Simulation summary

| compound | symmetry | system | method | remark | result | lab value |
|---|---|---|---|---|---|---|
| YSi2(001) (I41/amd)/NbRh3(100) (Pm-3m) | - | - | r2SCAN+rVV10 | - | interface separation energy 6.02 J m⁻²; shortest nearest-neighbor distance across the interface 2.31 angstrom; work function of the film minus that of the substrate -0.114 eV | - |
| MgHgS2 | Cm | electrons | r2SCAN with spin–orbit coupling | - | maximum S²σ/τ at 300 K 1.8 ×10¹⁰ W/(m K² s); maximum S²σ/τ at 600 K 4.9 ×10¹⁰ W/(m K² s); maximum S²σ/τ at 900 K 8.7 ×10¹⁰ W/(m K² s) | - |
| CaTaO2N | Pmc21 | - | r2SCAN | - | largest linear electro-optic coefficient 54.3 pm/V; largest EO figure of merit n³r 1054 pm/V; largest n³r divided by the dielectric constant along the field 11.9 pm/V | - |
| Ra2MnTiO5 | Ima2 | - | r2SCAN+U | - | E_f -2.86 eV/atom | - |
| NbV2Sb (niobium vanadium antimonide) | No. 40 | - | HSE06 | - | N(E) within ~0.2 eV of EF 0.272 states/eV per atom | - |
| intermetallic TiVRuSn | No. 216 | - | r2SCAN | - | lattice parameter along the a axis 6.338 angstrom; calculated density 8.313 g/cc; mean nearest-neighbour (NN) spacing 2.744 angstrom; minimum distance between any two atoms 2.744 angstrom | - |
| intermetallic FePdPt2 | No. 123 | - | r2SCAN | - | calculated band gap 0.00 eV | - |
| ScV2O6 (scandium vanadium oxide) | No. 8 | at 300 K | r2SCAN+U | - | a-axis phonon thermal conductivity κph 2.3 W/m·K; lattice thermal conductivity along [010] 3.5 W/m·K; lattice thermal conductivity along [001] 3.0 W/m·K | - |
| Mg2ScCr3S8 | R-3m | - | r2SCAN with spin–orbit coupling | - | anisotropy constant K -0.076 MJ/m³; MCA energy -0.043 meV per magnetic atom | - |
| LaCo2Ga2 | I4/mmm | - | PBEsol+SOC | - | calculated band gap 0.00 eV | - |
| intermetallic Co6Ir | No. 12 | - | r2SCAN | - | highest magnetic moment on any atom 2.03 Bohr magnetons; magnetic polarization J 1.77 T; magnitude of the spin polarization at the Fermi level 57 %; FM stabilisation energy against the most favourable competing order 110 meV per magnetic atom | - |
| B2 PdCu | No. 221 | -1.5% biaxial strain in the (111) plane | HSE06 | without LO-TO splitting | ω_max(Γ) 225 cm⁻¹ | - |
| Sr5Bi2OSe | P4/mmm | - | AM05 | - | mean atomic volume 31.6 Å^3/atom | - |
| Sc2CoSi2 (scandium cobalt silicide) | No. 55 | - | r2SCAN | - | distance between the nearest cobalt and silicon atoms 2.36 angstrom; distance between the nearest scandium and silicon atoms 2.68 angstrom | - |
| BaIn3Ge2 | C2/m | - | r2SCAN | - | barium 5d density of states at the Fermi energy per eV per barium atom 0.24; indium 5s density of states at the Fermi energy per eV per indium atom 0.074; indium 5p density of states at the Fermi energy per eV per indium atom 0.18; germanium 4s density of states at the Fermi energy per eV per germanium atom 0.037; germanium 4p density of states at the Fermi energy per eV per germanium atom 0.26 | - |
| intermetallic Ti3Cu4Zn | No. 123 | - | r2SCAN | - | logarithmic volume derivative of the magnetic moment 1.42; B 138 GPa | - |
| Y2ZnS4 | Pnma | Mg on Y's site, site 4a at 0 0 0 | r2SCAN with HSE06 band edges | - | zero-phonon transition energy for electron capture by the q = 0 defect 2.91 eV; E_rel (e⁻ capture at q = 0) 0.72 eV; mean phonon energy Eph for capture of an electron by the 0 charge state 23 meV; Huang–Rhys factor (lower bound) for electron capture in the 0 charge state 31.4; classical electron capture barrier ΔEb (initial charge 0) 1.67 eV; peak emission energy Eem for electron capture at charge 0 (if radiative) 2.19 eV | - |
| Mg5CdS6 (magnesium cadmium sulfide) | No. 12 | lithium at the cadmium position (LiCd), in the growth that favours it most | r2SCAN with HSE06 band edges | - | defect formation energy of the +1 charge state for EF at the valence band edge 0.62 eV; defect formation energy of the -1 charge state for EF at the valence band edge 0.94 eV | - |
| Ba2Sr3CaTe6 | C2/m | - | r2SCAN+rVV10 and r2SCAN | - | Fröhlich electron-phonon coupling parameter for holes 1.78; polaronic binding energy of a hole 36 meV; polaron mass for holes 0.75 mₑ; mean energy of the longitudinal polar phonons 20 meV | - |
| Tl2PuBr6 (thallium plutonium bromide) | No. 14 | - | r2SCAN+U | - | distance between the nearest plutonium and bromine atoms 2.76 angstrom; distance between the nearest thallium and bromine atoms 3.34 angstrom | - |
| PtO2 (platinum oxide) | No. 186 | +2% biaxial strain in the (0001) plane | B3LYP | - | calculated band gap 2.92 eV | PtO2 (P-3m1): band gap = 1.8 eV (nanostructure, quoted from Jin et al.) |
| HfSnO3 (hafnium tin oxide) | No. 160 | - | r2SCAN+rVV10 | - | B0 134 GPa | - |
| Fm-3m AgBr(110) on I-42d CuGaSe2(110) | - | - | r2SCAN+rVV10 with HSE06 band edges | - | valence-band edge of the film above that of the substrate -0.969 eV; conduction-band edge of the film above that of the substrate -0.388 eV | - |
| Y8PtGe3Te4 | No. 166 | - | r2SCAN+rVV10 | - | unscreened Drude plasma energy 1.75 eV; lowest plasmon energy ħω_pl 14.87 eV; total solar absorptance of an opaque surface 62 %; daylight transmittance of a 10 nm film 43 %; spectral extent of optical hyperbolicity 0.00 eV; absorptive part ε2 of the interband dielectric function averaged from 800 to 2500 nm 12 | - |
| InSn2(PO4)2F5 | No. 14 | - | r2SCAN | - | E_f -2.39 eV/atom | - |
| Gd3CdAlS7 (gadolinium cadmium aluminum sulfide) | No. 173 | (10-10)-oriented surface, half a plane of Cd termination above S, from the bulk band edges | r2SCAN | - | surface ionization energy 5.55 eV | - |
| cubic CaAuBi | - | - | r2SCAN | - | electron–phonon coupling constant λ 0.09; relative contribution of the three lowest phonon branches to λ 31 %; critical temperature for superconductivity 0.00 K; anisotropic superconducting transition temperature 0.00 K; γ (with electron-phonon mass enhancement) 0.77 mJ/(K² mol of formula units); spin-summed density of states at the Fermi energy 0.10 per eV per atom | - |
| LiBa2ReN4 (lithium barium rhenium nitride) | No. 11 | carbon at the nitrogen position (CN), site 2e at 0.38 0.25 0.63, in the growth that favours it most | r2SCAN with HSE06 band edges | - | defect formation energy of the 0 charge state for EF at the valence band edge 1.85 eV; defect formation energy of the -1 charge state for EF at the valence band edge 3.15 eV | - |
| Rb2PdBr2Cl2 | Cmmm | - | r2SCAN+rVV10 shifted to the HSE06 gap | - | refractive index in the long-wavelength limit 1.77; optical dielectric constant 3.12; refractive index n (λ = 589 nm) 1.82; zero-frequency electronic birefringence Δn(0) 0.257; birefringence at 589 nm 0.316; direct-transition absorption onset at α = 1 × 10⁴ cm⁻¹ 3.75 eV | - |
| Nb2O5-TiO2-WO3-ZrO2 glass (molar ratio 23.5:34.6:22.2:19.8) | - | - | r2SCAN | a learned potential made the glass | static relative permittivity εr 22.977 | - |
| anhydrite (CaSO4) | No. 63 | copper interstitial (Cu_i) | r2SCAN with HSE06 band edges | further charges may be stable | number of unpaired electrons in the +2 charge state 1; number of unpaired electrons in the +1 charge state 0.00; number of unpaired electrons in the -1 charge state 0.00 | - |
| intermetallic HfCu2Zn | No. 194 | - | r2SCAN | - | (ρλ)_max (worst transport axis) 23.0 ×10⁻¹⁶ Ω m² | - |